PBEsol predicts that orthorhombic ordered W0.5Mo0.5Ge0.5Si0.5 (space group Pmm2) has a K0 of 213 GPa.

PBEsol predicts that trigonal CoCu (space group P-3m1) has a K0 of 194 GPa.

PET-OMAD-S (machine-learned potential) gives tetragonal ordered CdSe0.5Te0.5 (space group P-4m2) a K0 of 45 GPa.

When NbSi2 (P6422) is measured, the bulk modulus is 191.5 GPa (single crystal, resonant ultrasound spectroscopy). PET-OMAD-S (machine-learned potential) predicts that hexagonal niobium disilicide has a K0 of 161 GPa.

PET-OMat-S (machine-learned potential) gives tetragonal BeCuS2 (space group P-4m2) a K0 of 84 GPa.

r2SCAN predicts that tetragonal ZrCo2Si2 (space group I4/mmm) has a K0 of 200 GPa.

When Zr (P63/mmc) is measured, the bulk modulus is 94.9 GPa (298 K). PBE gives hcp zirconium a K0 of 94 GPa.

MACE-MPA-0 (machine-learned potential) gives trigonal Cu2GaScO4 (space group P-3m1) a K0 of 131 GPa.

PET-OMAD-S (machine-learned potential) gives Ca4Se3O (space group Pm-3m) a K0 of 56 GPa.

r2SCAN gives hexagonal Gd3AgGa5 (space group P-62m) a K0 of 76 GPa.

r2SCAN gives triclinic Na2Sr2Ti4VSi2O16(PO4) (space group P1) a K0 of 104 GPa.

Experimentally, ZnO (Fm-3m) has a bulk modulus of 194 GPa (powder, 300 K, high-pressure X-ray diffraction). PBEsol gives rock-salt ZnO (space group Fm-3m) (at 6 GPa) a K0 of 215 GPa.

r2SCAN predicts that cubic PtBiSb (space group P213) has a K0 of 103 GPa.

PET-OMat-S (machine-learned potential) predicts that NiAgIr2 (space group P4/mmm) has a K0 of 221 GPa.

In the lab, CaF2 (Fm-3m) at ambient pressure shows a bulk modulus of 86 GPa (from single-crystal elastic constants). PBEsol gives CaF2 (space group Fm-3m) (at 4 GPa) a K0 of 105 GPa.

r2SCAN+rVV10 predicts that orthorhombic BiReO4 (space group Cmcm) has a K0 of 152 GPa.